DFT results

DFT-PBEsol run on Ga2AsN (P-4m2) finished: direction-averaged CLTE at 300 K = 6.551 ppm/K, overall Grueneisen parameter (T = 300 K) = 0.949, Cp at 300 K = 86.80 J/(mol K), S(298.15 K) = 105.32 J/(mol K)
PET-OMAD-S (machine-learned potential) run on TiMo (Pm-3m) finished: direction-averaged CLTE at 300 K = 9.335 ppm/K, overall Grueneisen parameter (T = 300 K) = 1.771, Cp at 300 K = 47.52 J/(mol K), S(298.15 K) = 64.76 J/(mol K)
PET-OMAD-S (machine-learned potential) run on rocksalt CaSe (Fm-3m) finished: direction-averaged CLTE at 300 K = 15.13 ppm/K, overall Grueneisen parameter (T = 300 K) = 1.404, Cp at 300 K = 48.56 J/(mol K), S(298.15 K) = 70.66 J/(mol K) [measured: heat capacity = 48.1 J/(mol K) (B1, 298.15 K), standard entropy = 67 J/(mol K) (single crystal, 298 K)]
PET-OMAD-S (machine-learned potential) run on rocksalt TaC (Fm-3m), at p = 2 GPa finished: direction-averaged CLTE at 300 K = 6.310 ppm/K, overall Grueneisen parameter (T = 300 K) = 2.139, Cp at 300 K = 37.04 J/(mol K), S(298.15 K) = 46.82 J/(mol K) [measured: TaC (Fm-3m) at ambient pressure: linear thermal expansion coefficient = 6.7 10⁻⁶/K (polycrystal, 298 to 1273 K), heat capacity = 36.8 J/(mol K) (298.15 K); TaC (NaCl type, Fm-3m) at ambient pressure: standard entropy = 10.13 cal/(mol K) (298 K)]
PET-OMAD-S (machine-learned potential) run on Pt (Fm-3m) finished: direction-averaged CLTE at 300 K = 9.472 ppm/K, overall Grueneisen parameter (T = 300 K) = 2.799, Cp at 300 K = 24.74 J/(mol K), S(298.15 K) = 40.31 J/(mol K) [measured: linear thermal expansion coefficient = 8.8 10⁻⁶/K (fcc, 298 K), Grüneisen parameter = 2.54 (derived from expansion, compressibility and heat capacity), heat capacity = 26.1 J/(mol K) (fcc, 293 K), standard entropy = 41.63 J/(mol K) (298.15 K)]
PET-OMAD-S (machine-learned potential) run on rocksalt SrO (Fm-3m) finished: direction-averaged CLTE at 300 K = 12.74 ppm/K, overall Grueneisen parameter (T = 300 K) = 1.511, Cp at 300 K = 46.00 J/(mol K), S(298.15 K) = 56.64 J/(mol K) [measured: linear thermal expansion coefficient = 13.72 10⁻⁶/K (rock salt, 293 to 593 K, X-ray diffraction), Grüneisen parameter = 1.743 (rock salt, 298 K, thermodynamic, from expansion, bulk modulus and heat capacity), heat capacity = 10.77 cal/(mol K) (298 K), standard entropy = 55.5 J/(mol K) (cubic, 298 K)]
DFT-PBEsol run on rutile SnO2 (P42/mnm) finished: direction-averaged CLTE at 300 K = 3.737 ppm/K, overall Grueneisen parameter (T = 300 K) = 0.817, Cp at 300 K = 56.64 J/(mol K), S(298.15 K) = 55.20 J/(mol K) [measured: linear thermal expansion coefficient = 4.2 10⁻⁶/K (mean, within about 25-1000 C), Grüneisen parameter = 0.88, heat capacity = 52.59 J/(mol K) (298.15 K, evaluated compilation), standard entropy = 49 J/(mol K) (298 K)]
PET-OMAD-S (machine-learned potential) run on B1 ZrC finished: direction-averaged CLTE at 300 K = 4.339 ppm/K, overall Grueneisen parameter (T = 300 K) = 1.203, Cp at 300 K = 38.22 J/(mol K), S(298.15 K) = 34.78 J/(mol K) [measured: linear thermal expansion coefficient = 6.82 10⁻⁶/K, heat capacity = 37.8 J/(mol K) (B1), standard entropy = 33.3 J/(mol K) (298 K)]
DFT (LDA) run on B1 NaCl, at p = 6 GPa finished: direction-averaged CLTE at 300 K = 17.19 ppm/K, overall Grueneisen parameter (T = 300 K) = 1.419, Cp at 300 K = 47.08 J/(mol K), S(298.15 K) = 58.54 J/(mol K) [measured: NaCl (Fm-3m) at ambient pressure: linear thermal expansion coefficient = 39.5 10⁻⁶/K (283 K), Grüneisen parameter = 1.61 (298 K, from expansion), heat capacity = 12 cal/(mol K) (298 K), standard entropy = 72.33 J/(mol K) (298 K)]
DFT-PBEsol run on SrLa (P4/mmm) finished: direction-averaged CLTE at 300 K = 11.19 ppm/K, overall Grueneisen parameter (T = 300 K) = 0.653, Cp at 300 K = 52.12 J/(mol K), S(298.15 K) = 111.86 J/(mol K)
PET-OMAD-S (machine-learned potential) run on bcc W finished: direction-averaged CLTE at 300 K = 5.195 ppm/K, overall Grueneisen parameter (T = 300 K) = 1.825, Cp at 300 K = 24.00 J/(mol K), S(298.15 K) = 33.84 J/(mol K) [measured: linear thermal expansion coefficient = 4.3 10⁻⁶/K, Grüneisen parameter = 1.62 (derived from expansion, compressibility and heat capacity), heat capacity = 24.5 J/(mol K) (bcc, 298 K), standard entropy = 7.8 cal/(mol K) (Na type (bcc), 298 K)]
DFT-PBEsol run on ordered Mo0.25W0.75 (Fm-3m) finished: direction-averaged CLTE at 300 K = 4.567 ppm/K, overall Grueneisen parameter (T = 300 K) = 1.704, Cp at 300 K = 24.03 J/(mol K), S(298.15 K) = 31.79 J/(mol K)
DFT-PBEsol run on zincblende AlP (F-43m) finished: direction-averaged CLTE at 300 K = 2.893 ppm/K, overall Grueneisen parameter (T = 300 K) = 0.451, Cp at 300 K = 41.32 J/(mol K), S(298.15 K) = 42.46 J/(mol K) [measured: linear thermal expansion coefficient = 4.5 10⁻⁶/K (zinc blende), heat capacity = 42 J/(mol K) (zincblende, 298.15 K), standard entropy = 47.3 J/(mol K) (zincblende, 298.15 K)]
DFT-PBEsol run on Be2AlRh3 (P-3m1) finished: direction-averaged CLTE at 300 K = 8.532 ppm/K, overall Grueneisen parameter (T = 300 K) = 1.810, Cp at 300 K = 130.26 J/(mol K), S(298.15 K) = 136.80 J/(mol K)
PET-OMAD-S (machine-learned potential) run on ordered Hf0.5Zr0.5C (P4/mmm) finished: direction-averaged CLTE at 300 K = 5.268 ppm/K, overall Grueneisen parameter (T = 300 K) = 1.397, Cp at 300 K = 38.44 J/(mol K), S(298.15 K) = 38.06 J/(mol K)
DFT-PBEsol run on bcc V finished: direction-averaged CLTE at 300 K = 8.068 ppm/K, overall Grueneisen parameter (T = 300 K) = 1.537, Cp at 300 K = 24.59 J/(mol K), S(298.15 K) = 29.99 J/(mol K) [measured: linear thermal expansion coefficient = 8.3 10⁻⁶/K (286 to 373 K), Grüneisen parameter = 1.324 (derived from tabulated expansion, bulk modulus, density and specific heat), heat capacity = 25.6 J/(mol K) (273 K), standard entropy = 7.01 cal/(mol K) (298 K)]